Q: What does r2SCAN+D3(BJ) give for triclinic Al4S4BrClI2 (P1)?
A: The V/N is 28.0 Å3/atom.

Task: estimate the r2SCAN and r2SCAN+rVV10 result for orthorhombic Al5Sb3Se3 (Pmm2) (remark: signs depend on the cell's orientation).
Answer: r13^el -1.97 pm/V, r42^el 1.97 pm/V, r51^el -2.00 pm/V, r23^el 2.06 pm/V and r33^el -0.46 pm/V

Q: What does r2SCAN give for orthorhombic Al2CaS4 (Cccm)?
A: The highest lattice vibrational frequency is 532 cm⁻¹, the mean phonon frequency is 257 cm⁻¹, the Debye temperature from the mean phonon frequency is 494 K, the largest gap in the vibrational density of states (VDOS) is 17 cm⁻¹, the E_ZPE is 47.9 meV atom⁻¹ and the gravimetric heat capacity at constant volume (298 K) is 0.676 J/(g K).

Q: What does r2SCAN give for orthorhombic ReAcLi2N4 (Pmn21)?
A: The EFG tensor eigenvalue Vzz for Li is 0.099 ×10²¹ V/m², the Li-site field-gradient asymmetry parameter is 0.93, the size of the Li NMR quadrupolar coupling CQ is 0.095 MHz, the highest zero-field quadrupole resonance frequency of the Li nuclei is 0.054 MHz, the EFG tensor eigenvalue Vzz for Ac is 21.1 ×10²¹ V/m² and the Ac-site field-gradient asymmetry parameter is 0.26.

Q: What does phonons alone in PBEsol, at 300 K, with spin-orbit coupling give for Ta2MoS6 (Cm)?
A: The electron-phonon resistivity at 300 K (SOC included) is 108.61 μΩ-cm and the electron mean free path at 300 K including spin-orbit coupling is 2.2 nm.

Q: What does HSE06 give for monoclinic RuRb4O4 (C2/m) (strained +2.25% in shear between [100] and [010])?
A: The calculated electronic band gap is 1.95 eV.

Task: estimate the r2SCAN+rVV10 result for rhombohedral SrCeN2(10-14) with a cubic TmMg(100) overlayer (remark: this method failed a lab check: work of separation).
Answer: work of separation 2.34 J m⁻²

Q: What does r2SCAN give for tetragonal Sn2Rh2Sr (P4/nmm)?
A: The D(EF) with spin-orbit interaction is 0.49 per eV per atom.

In experiments on PtSe2 (P-3m1), the volume is 20.18 Å³/atom (diffraction).
Q: What does PBEsol give for CdI2-type PtSe2?
A: The V/N is 19.8 Å3/atom.

Q: What does r2SCAN give for Ca2Pt4Al3 (Cmce)?
A: The PDOS(EF) of calcium 3d orbitals per eV per atom of Ca is 0.27, the PDOS(EF) of platinum 5d orbitals per eV per atom of Pt is 0.17 and the PDOS(EF) of aluminum 3p orbitals per eV per atom of Al is 0.35.

Task: estimate the HSE06+SOC result for holes in hexagonal SrBaAs2 (P-62m).
Answer: thermopower at 600 K for a doping level of 1e+18 cm⁻³ 545 μV K⁻¹, thermopower at 600 K for a doping level of 1e+19 cm⁻³ 350 μV K⁻¹, thermopower at 600 K for a doping level of 1e+20 cm⁻³ 174 μV K⁻¹ and thermopower at 600 K for a doping level of 1e+21 cm⁻³ 62 μV K⁻¹

Q: What does v2-sregTM give for tetragonal IrMnCaGe2 (I-4m2)?
A: The total magnetic moment per atom is 0.54 μB per atom.

Q: What does r2SCAN with HSE06 band edges give for CaAl2 deposited on O-terminated diamond(100) (remark: this method failed its lab check)?
A: The Schottky barrier height for electrons is 4.56 eV and the Schottky barrier height for holes is 0.74 eV.

Task: estimate the r2SCAN result for cubic InAg2Sc (Fm-3m).
Answer: λe-ph 0.34, percentage of the electron-phonon coupling constant λ from the three lowest branches 51 %, SC transition temperature (Tc) 0.00 K, superconducting critical temperature Tc (anisotropic calculation) 0.00 K, renormalized Sommerfeld coefficient γ0(1 + λep) 5.1 mJ/(K² mol of formula units) and density of states at the Fermi level for both spins 0.41 per eV per atom

Task: estimate the r2SCAN+U+rVV10 result for orthorhombic Fe3O3(OH)3·H2O (P212121).
Answer: V/N 8.1 Å3/atom

Q: What does r2SCAN give for Pt2NiSn (P4/mmm)?
A: The unscreened plasma frequency is 2.00 eV, the root-mean-square Fermi velocity is 3.08 ×10⁵ m/s, the ρ0 × λ is 42.7 ×10⁻¹⁶ Ω m², the lowest Drude plasma frequency is 1.77 eV, the Drude plasma energy (maximum over directions) is 2.10 eV and the ρ0λ along the best axis is 35.4 ×10⁻¹⁶ Ω m².

Task: estimate the r2SCAN+rVV10 result for L10 MnPt(001) with a fcc Al(100) overlayer.
Answer: work of separation 5.23 J m⁻², shortest interfacial contact distance 2.61 angstrom and work function difference (Al minus MnPt) -0.87 eV

Task: estimate the r2SCAN+rVV10 result for rhombohedral InF3(0001) with an orthorhombic YAlO3(110) overlayer.
Answer: work of separation 1.16 J m⁻², shortest interfacial contact distance 2.07 angstrom and interface dipole Δ -1.27 eV

Task: estimate the r2SCAN result for tetragonal Ga4RhCo2 (I4/mmm).
Answer: imaginary part of the dielectric constant due to interband transitions at 3 eV 9.5 and imaginary part of the dielectric constant due to interband transitions at 5 eV 11

Q: What does r2SCAN+rVV10 give for monoclinic C2H10MgN8O4 (P21/c)?
A: The minimum oxygen–hydrogen bond distance d_min is 0.98 angstrom, the minimum carbon–hydrogen bond distance d_min is 1.08 angstrom, the nearest-neighbour spacing d(N–N) is 1.30 angstrom, the minimum carbon–nitrogen bond distance d_min is 1.33 angstrom and the minimum magnesium–oxygen bond distance d_min is 2.05 angstrom.

Q: What does r2SCAN give for tetragonal Au2BaSi2 (I4/mmm)?
A: The nearest-neighbour spacing d(Si–Si) is 2.47 angstrom, the minimum gold–silicon bond distance d_min is 2.64 angstrom and the minimum barium–gold bond distance d_min is 3.42 angstrom.

Q: What does r2SCAN+rVV10 give for C12H10Br2HgN2 (P-1)?
A: The minimum hydrogen–carbon bond distance d_min is 1.08 angstrom, the minimum nitrogen–carbon bond distance d_min is 1.28 angstrom, the minimum nitrogen–mercury bond distance d_min is 2.33 angstrom and the minimum mercury–bromine bond distance d_min is 2.56 angstrom.

Q: What does r2SCAN+rVV10 give for a random alloy of Ga0.125B0.875N (P63/mmc) (remark: The cell didn't keep the structure that is given, since its atoms moved up to 1.2 Å from their sites, so its values are those of a distorted form)?
A: The ΔH_mix is 112.5 meV atom⁻¹, the interaction parameter Ω is 2.058 eV per shared site, the volumetric mass density is 2.66 g/cm³ and the relative volume deviation from Vegard's law is 9.3 %.

Q: What does HSE06 give for rhombohedral SnHf2N (R-3m) (at the lattice parameters of Ti2SnN)?
A: The lowest optical-branch frequency at the BZ center (negative for an imaginary mode) is 123.1 cm⁻¹.

Task: estimate the PBEsol+D3(BJ) result for rhombohedral RbCsS (R-3m).
Answer: formation enthalpy -1.19 eV per atom

Q: What does HSE06 give for N(O)-F(O) in alpha-SnO (P4/nmm) (remark: shallow levels aren't counted)?
A: The only stable charge state is 0 e.

Task: estimate the r2SCAN result for the neutral point defect V(Ru) in hexagonal Ru7Co (P-6m2) (Wyckoff 3k, frac. coords. 0.84 0.16 0.5, μ_Ru at the Ru-rich limit).
Answer: unrelaxed formation energy E_f 2.46 eV and total moment difference (final − initial) 0.3 Bohr magnetons

Task: estimate the r2SCAN result for LaMgSi (Pnma).
Answer: unscreened plasma frequency 2.20 eV, root-mean-square Fermi velocity 3.08 ×10⁵ m/s, ρ0 × λ 33.5 ×10⁻¹⁶ Ω m², lowest Drude plasma frequency 1.97 eV, Drude plasma energy (maximum over directions) 2.47 eV and ρ0λ along the best axis 26.2 ×10⁻¹⁶ Ω m²

Task: estimate the r2SCAN result for tetragonal Mn13Si3 (P4mm).
Answer: average vacancy-set energy 1.31 eV

Task: estimate the r2SCAN+U result for triclinic V17Ti7O56 (P-1) (remark: the magnetic order is undecided).
Answer: maximum local magnetic moment 0.74 Bohr magnetons, magnetization 0.01 T and energy of the lowest non-ferromagnetic order relative to the ferromagnetic state 0.0 meV per magnetic atom

Task: estimate the r2SCAN+U+rVV10 result for monoclinic CrMn5O12 (C2/m).
Answer: conduction-band mass along the layers 2.8 mₑ, me* (DOS) 4.7 mₑ, effective conduction band density of states (300 K) 2.6e+20 cm⁻³, E(next same-spin CB) − E(lowest CB) 1.19 eV, energy of the opposite-spin conduction band minimum above the CBM 1.59 eV and hole eff. mass 2.6 mₑ

In the lab, YOF (phase not stated) shows a density of 5.18 g/cm³.
Task: estimate the r2SCAN result for tetragonal YOF.
Answer: formation energy relative to the convex hull 114 meV atom⁻¹, energy of cohesion 6.71 eV per atom and volumetric mass density 5.01 g/cm³